Computed values

According to r²SCAN+U, WReF8 (Cmmm) has an average volume per atom of 12.6 A^3/atom.
When Sc (P63/mmc) is measured, the volume is 24.81 Å³/atom (diffraction). At the r²SCAN level, hcp scandium (P6_3/mmc) shows an average volume per atom of 24.9 A^3/atom.
At the r²SCAN+rVV10 level, PaOF3 (Cmmm) shows an average volume per atom of 19.1 A^3/atom.
According to r²SCAN, cubic TcNb (Fd-3m) has an average volume per atom of 15.9 A^3/atom.
According to r²SCAN, tetragonal AlCuTi2 (P4/mmm) has an average volume per atom of 15.0 A^3/atom.
At the r²SCAN level, hexagonal PtIr3 (P-6m2) shows an average volume per atom of 14.5 A^3/atom.
According to PBE, H-phase AlTi2C ((0001) biaxial strain, ε = -0.75%) has an average volume per atom of 13.8 A^3/atom.
According to r²SCAN, orthorhombic Al2EuLaO6 (Imm2) has an average volume per atom of 10.7 A^3/atom.
At the r²SCAN level, orthorhombic PaLiO3 (Pnma) shows an average volume per atom of 10.9 A^3/atom.
In experiments on Y2C (R-3m) at ambient pressure, the volume is 22.71 Å³/atom (diffraction). According to PBE, rhombohedral Y2C (yttrium hypocarbide) (R-3m) (3 GPa) has an average volume per atom of 22.0 A^3/atom.
Experimentally, Na2S (Fm-3m) has a volume of 23.39 Å³/atom (diffraction). According to MACE-MPA-0 (machine-learned potential), antifluorite Na2S (Fm-3m) has an average volume per atom of 23.7 A^3/atom.
At the PBEsol level, orthorhombic Ge3Si2C (Imm2) shows an average volume per atom of 17.8 A^3/atom.
According to rSCAN, cubic FeVP (F-43m) has an average volume per atom of 12.5 A^3/atom.
As measured, CuO (C2/c) has a volume of 10.13 Å³/atom (diffraction). According to r²SCAN, orthorhombic CuO (copper(II) oxide) (Cccm) has an average volume per atom of 9.8 A^3/atom.
In the lab, MoB2 (P6/mmm) shows a volume of 8.14 Å³/atom (diffraction). According to PBE, rhombohedral molybdenum diboride has an average volume per atom of 9.2 A^3/atom.
At the r²SCAN level, cubic CaH (calcium monohydride) (Fm-3m) shows an average volume per atom of 16.9 A^3/atom.
According to PET-OMAD-S (machine-learned potential), ilmenite-type magnesium metastannate has an average volume per atom of 11.3 A^3/atom.
At the r²SCAN level, tetragonal Zn2NbGe (I4/mmm) shows an average volume per atom of 15.6 A^3/atom.
At the r²SCAN level, tetragonal VTi2Sb (P4_2/mmc) shows an average volume per atom of 16.9 A^3/atom.
According to r²SCAN, tetragonal MgLiP (P4/nmm) has an average volume per atom of 18.9 A^3/atom.
Measurements on ZnF2 (P42/mnm) find a volume of 11.56 Å³/atom (293 K, diffraction). According to PET-OMAD-S (machine-learned potential), rutile ZnF2 (P42/mnm) has an average volume per atom of 11.6 A^3/atom.
When CaAlO4B (Ccc2) is measured, the volume is 12.89 Å³/atom (diffraction). According to r²SCAN, orthorhombic CaAlO4B (Ccc2) has an average volume per atom of 12.9 A^3/atom.
At the r²SCAN level, orthorhombic Zn2PtSc (Pmmn) shows an average volume per atom of 15.6 A^3/atom.
At the r²SCAN+rVV10 level, NbMoS2Br2 (Imm2) (no spin) shows an average volume per atom of 21.5 A^3/atom.
According to PBEsol, TiV3MoAs4 (Cm) has an average volume per atom of 15.7 A^3/atom.
When LuTe (Fm-3m) is measured, the volume is 26.48 Å³/atom (diffraction). At the r²SCAN+rVV10 level, rock-salt lutetium monotelluride (Fm-3m) shows an average volume per atom of 27.1 A^3/atom.
At the r²SCAN level, trigonal Nb2TiScCN3 (P3m1) shows an average volume per atom of 10.6 A^3/atom.
As measured, NbAs (I41md) has a volume of 17.39 Å³/atom (diffraction). According to LDA, hexagonal NbAs (niobium monoarsenide) (P6_3/mmc) has an average volume per atom of 17.2 A^3/atom.
According to r²SCAN, Ba2NiPdH6 (I4/mmm) (no spin) has an average volume per atom of 12.8 A^3/atom.
At the PBEsol level, cubic ReW (Pm-3m) shows an average volume per atom of 15.2 A^3/atom.
At the r²SCAN+rVV10 level, CsLa2Th2Ni4 (Immm) shows an average volume per atom of 27.4 A^3/atom.
Measurements on MgGeO3 (C2/c) find a volume of 10.88 Å³/atom (293 K, diffraction). According to PBEsol+D3(BJ), rhombohedral MgGeO3 (magnesium metagermanate) (R-3c) has an average volume per atom of 10.6 A^3/atom.